First-principles data

formula	symmetry	theory	volume [Å³/atom]	observed
triclinic C4H7Al3FN2O12P3	P-1, no. 2	r²SCAN+rVV10	12	volume = 11.90 Å³/atom (293 K, diffraction)
tetragonal Mg-Zr compound MgZr8	I4/mmm, no. 139	r²SCAN	23	-
orthorhombic Nb-W compound NbW	Cmmm, no. 65	r²SCAN+rVV10	17	-
trigonal lithium zinc sulfide Li2ZnS2	P3m1, no. 156	r²SCAN	17	-